{"compound": "cubic Ru4CeP12", "space_group": "Im-3", "system": "at T = 300 K", "method": "DFT (r2SCAN)", "lattice thermal conductivity [W/(m K)]": 15, "isotopically pure lattice thermal conductivity [W/(m K)]": 16, "lattice thermal conductivity in 100 nm grains [W/(m K)]": 8.2, "lattice thermal diffusivity [mm²/s]": 6.7, "isochoric heat capacity [MJ/(m³ K)]": 2.26, "heat capacity weighted anharmonic linewidth percent of frequency": 0.31}
{"compound": "trigonal Cu2Mg2Ca3Sb4", "space_group": "P-3m1", "system": "at T = 300 K", "method": "r²SCAN+rVV10", "lattice thermal conductivity [W/(m K)]": 3.1, "isotopically pure lattice thermal conductivity [W/(m K)]": 3.1, "lattice thermal conductivity in 100 nm grains [W/(m K)]": 2.2, "lattice thermal diffusivity [mm²/s]": 2.0, "isochoric heat capacity [MJ/(m³ K)]": 1.57, "heat capacity weighted anharmonic linewidth percent of frequency": 1.6}
{"compound": "BaTeF", "space_group": "C2/m", "system": "at 300 K", "method": "r²SCAN+rVV10", "lattice thermal conductivity [W/(m K)]": 1.8, "isotopically pure lattice thermal conductivity [W/(m K)]": 1.9, "lattice thermal conductivity in 100 nm grains [W/(m K)]": 1.4, "lattice thermal diffusivity [mm²/s]": 1.3, "isochoric heat capacity [MJ/(m³ K)]": 1.44, "heat capacity weighted anharmonic linewidth percent of frequency": 3.1}
{"compound": "Li3Y(BO3)2", "space_group": "P21/c", "system": "at 600 K", "method": "DFT (r2SCAN)", "lattice thermal conductivity (a) [W/(m K)]": 2.3, "lattice thermal conductivity (b) [W/(m K)]": 1.7, "lattice thermal conductivity (c) [W/(m K)]": 1.9}
{"compound": "Lu3BiO3", "space_group": "C2/m", "system": "at 300 K", "method": "DFT (r2SCAN)", "lattice thermal conductivity [W/(m K)]": 1.3, "isotopically pure lattice thermal conductivity [W/(m K)]": 1.3, "lattice thermal conductivity in 100 nm grains [W/(m K)]": 1.1, "lattice thermal diffusivity [mm²/s]": 0.63, "isochoric heat capacity [MJ/(m³ K)]": 2.05, "heat capacity weighted anharmonic linewidth percent of frequency": 6.9}
{"compound": "monoclinic BaIn2P4O14", "space_group": "C2/c", "system": "at T = 300 K", "method": "DFT (r2SCAN)", "lattice thermal conductivity (a) [W/(m K)]": 1.5, "lattice thermal conductivity (b) [W/(m K)]": 0.84, "lattice thermal conductivity (c) [W/(m K)]": 1.4}
{"compound": "monoclinic RuLaSr2O6", "space_group": "P2_1/c", "system": "at T = 300 K", "method": "DFT (r2SCAN)", "lattice thermal conductivity (a) [W/(m K)]": 2.1, "lattice thermal conductivity (b) [W/(m K)]": 2.0, "lattice thermal conductivity (c) [W/(m K)]": 2.0}
{"compound": "Cu3TaTe3Se", "space_group": "R3m", "system": "at 600 K", "method": "r²SCAN+rVV10", "lattice thermal conductivity [W/(m K)]": 2.3, "isotopically pure lattice thermal conductivity [W/(m K)]": 2.3, "lattice thermal conductivity in 100 nm grains [W/(m K)]": 1.5, "lattice thermal diffusivity [mm²/s]": 1.4, "isochoric heat capacity [MJ/(m³ K)]": 1.65, "heat capacity weighted anharmonic linewidth percent of frequency": 3.6}
{"compound": "triclinic Co2B2O5", "space_group": "P-1", "system": "at T = 600 K", "method": "r²SCAN+U", "lattice thermal conductivity (a) [W/(m K)]": 3.2, "lattice thermal conductivity (b) [W/(m K)]": 2.9, "lattice thermal conductivity (c) [W/(m K)]": 3.0}
{"compound": "tetragonal VTaCu6S8", "space_group": "P-4m2", "system": "at T = 600 K", "method": "DFT (r2SCAN)", "lattice thermal conductivity (a) [W/(m K)]": 2.4, "lattice thermal conductivity (b) [W/(m K)]": 2.4, "lattice thermal conductivity (c) [W/(m K)]": 2.5}
{"compound": "hexagonal NaRb2P", "space_group": "P6_3/mmc", "system": "at T = 300 K", "method": "r²SCAN+rVV10", "lattice thermal conductivity (a) [W/(m K)]": 1.0, "lattice thermal conductivity (b) [W/(m K)]": 1.0, "lattice thermal conductivity (c) [W/(m K)]": 1.0}
{"compound": "monoclinic Cd2As3I", "space_group": "C2/c", "system": "at T = 600 K", "method": "r²SCAN+rVV10", "lattice thermal conductivity (a) [W/(m K)]": 0.86, "lattice thermal conductivity (b) [W/(m K)]": 0.79, "lattice thermal conductivity (c) [W/(m K)]": 0.75}
{"compound": "hexagonal Ga2Cs3F9", "space_group": "P6_3/mmc", "system": "at T = 300 K", "method": "DFT (r2SCAN)", "lattice thermal conductivity (a) [W/(m K)]": 0.85, "lattice thermal conductivity (b) [W/(m K)]": 0.85, "lattice thermal conductivity (c) [W/(m K)]": 1.0}
{"compound": "beta-CdP2", "space_group": "P43212", "system": "at 300 K", "experiment": "thermal conductivity = 15 W/(m K) (single crystal, 300 K)", "method": "DFT (r2SCAN)", "lattice thermal conductivity (a) [W/(m K)]": 8.8, "lattice thermal conductivity (b) [W/(m K)]": 8.8, "lattice thermal conductivity (c) [W/(m K)]": 7.3}
{"compound": "monoclinic Sn3Ca2O8", "space_group": "C2/m", "system": "at T = 300 K", "method": "DFT (r2SCAN)", "lattice thermal conductivity (a) [W/(m K)]": 8.2, "lattice thermal conductivity (b) [W/(m K)]": 11, "lattice thermal conductivity (c) [W/(m K)]": 13}
{"compound": "ZnInAlSe4", "space_group": "I-4", "system": "at 300 K", "method": "r²SCAN+rVV10", "lattice thermal conductivity (a) [W/(m K)]": 6.1, "lattice thermal conductivity (b) [W/(m K)]": 6.1, "lattice thermal conductivity (c) [W/(m K)]": 7.4}
{"compound": "apatite-type Os3Ba5O15Cl", "system": "at T = 600 K", "method": "DFT (r2SCAN)", "lattice thermal conductivity [W/(m K)]": 0.61, "isotopically pure lattice thermal conductivity [W/(m K)]": 0.62, "lattice thermal conductivity in 100 nm grains [W/(m K)]": 0.58, "lattice thermal diffusivity [mm²/s]": 0.27, "isochoric heat capacity [MJ/(m³ K)]": 2.26, "heat capacity weighted anharmonic linewidth percent of frequency": 7.5}
{"compound": "monoclinic BaMnP2O8", "space_group": "C2/m", "system": "at T = 300 K", "method": "r²SCAN+U", "lattice thermal conductivity (a) [W/(m K)]": 3.0, "lattice thermal conductivity (b) [W/(m K)]": 4.7, "lattice thermal conductivity (c) [W/(m K)]": 2.2}
{"compound": "orthorhombic GaCuTeS", "space_group": "I2_12_12_1", "system": "at T = 300 K", "method": "DFT (r2SCAN)", "lattice thermal conductivity (a) [W/(m K)]": 5.5, "lattice thermal conductivity (b) [W/(m K)]": 5.7, "lattice thermal conductivity (c) [W/(m K)]": 5.3}
{"compound": "MoO3", "space_group": "R3c", "system": "at 600 K", "method": "DFT (r2SCAN)", "lattice thermal conductivity [W/(m K)]": 2.9, "isotopically pure lattice thermal conductivity [W/(m K)]": 2.9, "lattice thermal conductivity in 100 nm grains [W/(m K)]": 2.7, "lattice thermal diffusivity [mm²/s]": 1.1, "isochoric heat capacity [MJ/(m³ K)]": 2.77, "heat capacity weighted anharmonic linewidth percent of frequency": 4.8}
{"compound": "PdTiF6", "space_group": "R-3", "system": "at 300 K", "method": "DFT (r2SCAN)", "lattice thermal conductivity [W/(m K)]": 4.8, "isotopically pure lattice thermal conductivity [W/(m K)]": 4.8, "lattice thermal conductivity in 100 nm grains [W/(m K)]": 3.6, "lattice thermal diffusivity [mm²/s]": 1.9, "isochoric heat capacity [MJ/(m³ K)]": 2.55, "heat capacity weighted anharmonic linewidth percent of frequency": 3.3}
{"compound": "CaAgP", "space_group": "Pnma", "system": "at 600 K", "method": "DFT (r2SCAN)", "lattice thermal conductivity [W/(m K)]": 0.89, "isotopically pure lattice thermal conductivity [W/(m K)]": 0.89, "lattice thermal conductivity in 100 nm grains [W/(m K)]": 0.78, "lattice thermal diffusivity [mm²/s]": 0.43, "isochoric heat capacity [MJ/(m³ K)]": 2.04, "heat capacity weighted anharmonic linewidth percent of frequency": 7.2}
{"compound": "orthorhombic BaGe6N8", "space_group": "Imm2", "system": "at T = 300 K", "method": "DFT (r2SCAN)", "lattice thermal conductivity [W/(m K)]": 10, "isotopically pure lattice thermal conductivity [W/(m K)]": 10, "lattice thermal conductivity in 100 nm grains [W/(m K)]": 5.7, "lattice thermal diffusivity [mm²/s]": 4.8, "isochoric heat capacity [MJ/(m³ K)]": 2.10, "heat capacity weighted anharmonic linewidth percent of frequency": 0.90}
{"compound": "monoclinic ZnMgS2", "space_group": "Cm", "system": "at T = 600 K", "method": "DFT (r2SCAN)", "lattice thermal conductivity (a) [W/(m K)]": 6.1, "lattice thermal conductivity (b) [W/(m K)]": 7.0, "lattice thermal conductivity (c) [W/(m K)]": 5.5}